Calculated properties

r2SCAN+rVV10 gives K3AuCl2 in I4/mmm a cell volume per atom of 32.0 Å3/atom.
GGA-PBEsol predicts that TlBiTe2 in R-3m has a cell volume per atom of 33.8 Å3/atom.
r²SCAN gives KAl(SO4)2 in P-3 a cell volume per atom of 12.8 Å3/atom. As measured, KAl(SO4)2 (P321) has a volume of 12.72 Å³/atom (diffraction).
r²SCAN gives CsTaF6 in R-3 a cell volume per atom of 18.2 Å3/atom.
PBE+D4 predicts that Al in Fm-3m (-0.75% biaxial strain in the (001) plane) (remark: doubtful: the k-mesh, or the interpolation on it, may be too coarse) has a cell volume per atom of 15.6 Å3/atom. Measurements on unstrained Al (Fm-3m) find a volume of 16.41 Å³/atom (diffraction).
GGA-PBEsol gives GeS in R3m a cell volume per atom of 19.3 Å3/atom. Measurements on GeS (Pnma) find a volume of 20.54 Å³/atom (diffraction).
GGA-PBEsol predicts that BaGe2 in P-3m1 has a cell volume per atom of 26.9 Å3/atom. Experimentally, BaGe2 (I41/amd) has a volume of 27.93 Å³/atom (diffraction).
GGA-PBEsol predicts that AlAg in R-3m has a cell volume per atom of 16.2 Å3/atom.
r²SCAN predicts that Ca2AlVO6 in R-3 has a cell volume per atom of 10.3 Å3/atom.
PET-OMat-S (machine-learned potential) gives hexagonal LiO in P63/mmc (biaxially strained by -3% in the (11-20) plane) a cell volume per atom of 7.9 Å3/atom. In experiments on unstrained LiO (P63/mmc), the volume is 8.37 Å³/atom (diffraction).
HSE gives PbPtF6 in R-3 a cell volume per atom of 13.7 Å3/atom.
r2SCAN+rVV10 predicts that TaVO5 in C2/c has a cell volume per atom of 13.7 Å3/atom. Experiment gives TaVO5 (Pnma) a volume of 16.19 Å³/atom (diffraction).
r²SCAN predicts that Mo3Se2I2 in R3 has a cell volume per atom of 25.3 Å3/atom.
GGA-PBEsol gives AuCo2BiO4 in C2/m (biaxially strained by -1% in the (001) plane) a cell volume per atom of 11.8 Å3/atom.
r²SCAN gives MnZnAs in P4/nmm a cell volume per atom of 16.4 Å3/atom.
r²SCAN gives CaZnNI in Pmma a cell volume per atom of 25.5 Å3/atom.